Computed values

[DFT-r2SCAN] alpha-B (space group R-3m): volume = 7.2 Å³ per atom [lab value: volume = 7.32 Å³/atom (diffraction)]
[MACE-MPA-0 (machine-learned potential)] ordered Ti3In0.5Ga0.5 (space group P-6m2): volume = 17.3 Å³ per atom
[PET-OMAD-S (machine-learned potential)] Zn7Se4S2Te (space group Cm): volume = 22.1 Å³ per atom
[DFT-r2SCAN] TiNi2 (space group I4/mmm): volume = 12.2 Å³ per atom
[DFT-HSE06] ZrTi2Ru3 (space group P4/mmm): volume = 15.2 Å³ per atom
[DFT-PBEsol] Cu2SnTe3 (space group Cc), -3% uniaxial strain along [001]: volume = 27.7 Å³ per atom
[DFT-r2SCAN] SnGe3 (space group R-3m), +1% uniaxial strain along [11-20]: volume = 26.0 Å³ per atom
[DFT-r2SCAN] Li4Ca3Cr2N6 (space group C2/m): volume = 11.5 Å³ per atom
[r2SCAN+rVV10] SnNbF6 (space group I4/m): volume = 15.8 Å³ per atom
[DFT (LDA)] Zn2ScGa3O8 (space group R-3m): volume = 10.5 Å³ per atom
[rVV10] Ga2AlTe3 (space group C2/m): volume = 31.6 Å³ per atom
[PET-OMat-S (machine-learned potential)] K4CdP2 (space group R-3m): volume = 36.8 Å³ per atom